DFT results

When Ce4CNH2 (P2/m) is calculated with r2SCAN, the volume is 17 Å³/atom.
When NpBi3Tl3S8 (R-3m) is calculated with r2SCAN+rVV10, the volume is 28 Å³/atom.
We ran PBEsol on MAX-phase GaMo2C ((0001) biaxial strain, ε = +1%) and found that its volume is 13 Å³/atom.
We ran r2SCAN on Sc2Ni4ZnGe3 (P-4m2) and found that its volume is 15 Å³/atom.
We ran r2SCAN on CdBi2O6 (Pnnm) and found that its volume is 14 Å³/atom. As measured, CdBi2O6 (P321) has a volume of 13.93 Å³/atom (diffraction).
When Ba2MgUO6 (Fm-3m) is calculated with PET-OMat-S+D3(BJ) (machine-learned potential), the volume is 15 Å³/atom.
We ran r2SCAN on Zn5Pd4Mg (P4/mmm) and found that its volume is 14 Å³/atom.
We ran r2SCAN on AgLaO2 (R-3m) and found that its volume is 19 Å³/atom.
We ran r2SCAN on Sc4ZrIn2 (P-1) and found that its volume is 23 Å³/atom.
We ran r2SCAN+rVV10 on Ce3NaRb3Se8 (R-3m) and found that its volume is 33 Å³/atom.
We ran PBEsol on K2N3Br (P4/mbm) and found that its volume is 21 Å³/atom.
We ran r2SCAN on Bi3Ba4TlO12 (C2/m) and found that its volume is 16 Å³/atom.
When YLaAsSb (R3m) is calculated with HISS, the volume is 30 Å³/atom.
When CuRh2Ir2 (Cm) is calculated with LDA, the volume is 13 Å³/atom.
When tantalum disilicide (TaSi2) (Cmcm) is calculated with rev-vdW-DF2, the volume is 15 Å³/atom. Experiment gives TaSi2 (P6422) a volume of 14.47 Å³/atom (diffraction).
When RhIrPt2 (R3m) is calculated with r2SCAN, the volume is 15 Å³/atom.
We ran Stillinger-Weber (force field) on Zn3Cd3S4Se2 (C2) and found that its volume is 23 Å³/atom.
We ran r2SCAN on GeSn6C (Amm2) and found that its volume is 28 Å³/atom.
When silicon phosphide (SiP) (R3m) is calculated with LDA, the volume is 19 Å³/atom. As measured, SiP (Cmc21) has a volume of 20.64 Å³/atom (293 K, diffraction).
When SnGe8Si3 (P3m1) is calculated with PBEsol, the volume is 23 Å³/atom.
We ran r2SCAN on NiZr4P (P4/mcc) and found that its volume is 19 Å³/atom.
We ran r2SCAN on AlMgB4 (P6/mmm) (superlattice, 2/2 stacking) and found that its volume is 9 Å³/atom.
When Ca3SiO5 (P-43m) is calculated with BEEF-vdW, the volume is 14 Å³/atom. Measurements on Ca3SiO5 (Cm) find a volume of 13.36 Å³/atom (diffraction).
We ran r2SCAN on GaMo3Ti4 (Pmmm) and found that its volume is 16 Å³/atom.
We ran r2SCAN on MgCa3C4N8 (R-3m) and found that its volume is 14 Å³/atom.
We ran r2SCAN on bismuth niobate (BiNbO4) (Cmc2_1) (ε_[010] = +1.5%, uniaxial) and found that its volume is 14 Å³/atom. Measurements on unstrained BiNbO4 (P-1) find a volume of 13.55 Å³/atom (diffraction).
When HfZr2Se6 (P-31m) is calculated with rVV10, the volume is 26 Å³/atom.
When TiPuF7 (P2_1) is calculated with r2SCAN, the volume is 15 Å³/atom.
When Ni3Mg5O8 (I4/mmm) is calculated with r2SCAN, the volume is 9 Å³/atom.
When Si5C3 (I-42m) is calculated with PET-OMat-S+D3(BJ) (machine-learned potential), the volume is 12 Å³/atom.
We ran PBEsol on IrFeV4Ta2 (Pm) and found that its volume is 14 Å³/atom.
We ran r2SCAN on AlW9 (P4/m) and found that its volume is 16 Å³/atom.